Crystal	Symmetry	Case	Functional	Remark	Result	experimental value
YRh3Si2	Imma	-	r2SCAN+SOC	The undoped crystal's own electrons and holes change the coefficient by 10 μV/K or more up to 10²¹ per cm³ at 300 K, up to 10²¹ at 600 K and up to 10²¹ at 900 K, and the second set's often at heavier doping and lower temperature too. Those values hang on the overlap, and on giving electrons and holes the same relaxation time	intrinsic S at 300 K 9 μV/K; intrinsic S at 600 K 14 μV/K; intrinsic S at 900 K 15 μV/K	-
InAs/In0.5Al0.5As0.875Sb0.125 heterostructure, (001) orientation, at the in-plane lattice constant of InAs0.5P0.5	-	-	HSE06+SOC	-	barrier height for electrons going from the first layer to the second layer 0.626 eV; barrier height for holes going from the first layer to the second layer 0.145 eV; calculated Eg(first layer) 0.315 eV; calculated Eg(second layer) 1.09 eV	-
(0 1 0) orthorhombic BaMg5Pt2 surface	#71	8.2-Å-thick slab	DFT (PBEsol)	-	E_surf 0.78 J m⁻²	-
In0.5Al0.5As/InP(001) heterojunction with an interfacial Cu interstitial	-	1.43 x 10^14 cm^-2	hybrid DFT (HSE06)	-	ΔE (main interface site → interstitial site in bulk InP) 0.01 eV; energy of an interstitial at the interface relative to the main interface site -0.04 eV; ΔE (main interface site → interstitial site in bulk In0.5Al0.5As) -0.03 eV	-
cubic RuRhP	#216	99Ru Mössbauer parameters	DFT (r2SCAN)	-	isomer shift (IS) at the Ru site relative to Ru metal -0.51 mm/s; Ru quadrupole interaction eQV_zz 0.00 mm/s	-
rhombohedral strontium manganite	#167	ferromagnetic configuration	DFT (PBEsol)	-	average DOS within approximately ±0.2 eV of the Fermi level 0.197 states/eV per atom; spin polarisation of the electronic states near the Fermi level 99.64 %; highest spin moment of any atom 2.458 μ_B	SrMnO3 (Pm-3m): ordered moment 2.6 μB (for Mn, 77 K, neutron diffraction)
C15H17NO2S	P-1	-	r2SCAN+rVV10 shifted to the HSE06 gap	-	long-wavelength refractive index 1.74; high-frequency dielectric constant ε∞ 3.03; refractive index at 589 nm 1.78; optical anisotropy Δn in the long-wavelength limit 0.242; Δn(589 nm) 0.269; Abbe coefficient 24	-
V7O13	P-1	(103) surface	DFT (r2SCAN)	-	E_surf 0.77 J m⁻²	-